Simulation summary

According to r2SCAN meta-GGA, Ti3Pt2Au (space group P4/mmm) has a magnetization M of 0.0 Bohr magnetons per atom.
At the r2SCAN meta-GGA level, Mg2RuPt9 (space group P4/mmm) shows a magnetization M of 0.0 Bohr magnetons per atom.
According to r2SCAN meta-GGA, Ti3AgZn4 (space group Pmmm) has a magnetization M of 0.0 Bohr magnetons per atom.
At the r2SCAN+rVV10 level, Ti2OSe2 (space group P21/m) shows a magnetization M of 0.0 Bohr magnetons per atom.
According to r2SCAN meta-GGA, Ti9NbAl2 (space group P4/mmm) has a magnetization M of 0.0 Bohr magnetons per atom.
According to HSE06 hybrid DFT, BaIn4Te7 (space group Pmn21) has a magnetization M of 0.0 Bohr magnetons per atom.
According to rev-vdW-DF2, FeCo5Ga2 (space group I4/mmm) has a magnetization M of 1.1 Bohr magnetons per atom.
At the r2SCAN+U level, TlMg4Mn6O15 (space group R32) shows a magnetization M of 0.8 Bohr magnetons per atom.
At the EV93 level, Fe6In2SnSb (space group P-6m2) (FM ordering) shows a magnetization M of 1.4 Bohr magnetons per atom.
At the PBEsol+SOC level, WCo12 (space group Im-3) shows a magnetization M of 1.3 Bohr magnetons per atom.
At the r2SCAN meta-GGA level, Zr3Fe2Zn3 (space group P-62m) shows a magnetization M of 0.4 Bohr magnetons per atom.
According to LDA+U, Ba3NiNb2O9 (space group P-3m1) has a magnetization M of 0.1 Bohr magnetons per atom. In experiments on it, the saturation moment per atom is 0.1467 μB (polycrystal, in a saturating field, 1.4 K, high-field DC magnetization).
According to GGA-PBEsol, Zr2NiAl3 (space group R-3m) has a magnetization M of 0.0 Bohr magnetons per atom.
At the r2SCAN+D4 level, C13H9N5Cl2 (space group P-1) shows a magnetization M of 0.0 Bohr magnetons per atom.
According to GGA-PBEsol, the (001) surface of FeCoNi (space group Pnma) (film 7.4 angstroms in thickness) has a magnetization M of 1.7 Bohr magnetons per atom.
According to r2SCAN+rVV10, C28H26Mn2N4O10 (space group P-1) has a magnetization M of 0.1 Bohr magnetons per atom.
At the r2SCAN meta-GGA level, Sc6CS2 (space group P21/c) shows a magnetization M of 0.1 Bohr magnetons per atom.
At the r2SCAN+U level, AcCrO4 (space group I41/amd) shows a magnetization M of 0.0 Bohr magnetons per atom.
At the r2SCAN+U level, MnP4O11 (space group P21/c) shows a magnetization M of 0.3 Bohr magnetons per atom.
At the r2SCAN meta-GGA level, HfNb2C2 (space group Immm) shows a magnetization M of 0.0 Bohr magnetons per atom.
According to r2SCAN meta-GGA, CrPtF6 (space group P-31c) has a magnetization M of 0.5 Bohr magnetons per atom.
According to r2SCAN meta-GGA, KBaTa2O6 (space group Fm-3m) has a magnetization M of 0.0 Bohr magnetons per atom.
At the AM05 level, Cr2Te3 (space group R-3) (on the lattice of Ti2Te3) shows a magnetization M of 1.2 Bohr magnetons per atom. Measurements on unstrained Cr2Te3 (P-31c) find a net moment of 0.8 μB/atom (from magnetisation measurements).
At the HSEsol level, HfFe2Al (space group Immm) (remark: doubtful: the run may have ended in a false, metastable or unconverged electronic or spin state) shows a magnetization M of 0.2 Bohr magnetons per atom.
At the r2SCAN+U level, EuNiO3 (space group Pnma) shows a magnetization M of 1.4 Bohr magnetons per atom.
At the r2SCANh level, Cd7InP16 (space group P1) shows a magnetization M of 0.0 Bohr magnetons per atom.
At the GGA-PBEsol level, Fe4ZnSi3 (space group Im-3m) shows a magnetization M of 0.1 Bohr magnetons per atom.
At the GGA-PBEsol level, D022 VPt3 (space group I4/mmm) shows a magnetization M of 0.1 Bohr magnetons per atom. Experimentally, it has a saturation moment per atom of 0.025 μB (4.2 K, high-field magnetization to 150 kOe).
At the r2SCAN meta-GGA level, FeCo2Ir9 (space group P4/mmm) shows a magnetization M of 0.0 Bohr magnetons per atom.
At the HSE03 level, Co2GaGe (space group Fm-3m) shows a magnetization M of 0.5 Bohr magnetons per atom.
According to r2SCAN meta-GGA, HfO (space group P-62m) has a magnetization M of 0.0 Bohr magnetons per atom.
According to r2SCAN meta-GGA, BaMgBeTe3 (space group Cmcm) has a magnetization M of 0.0 Bohr magnetons per atom.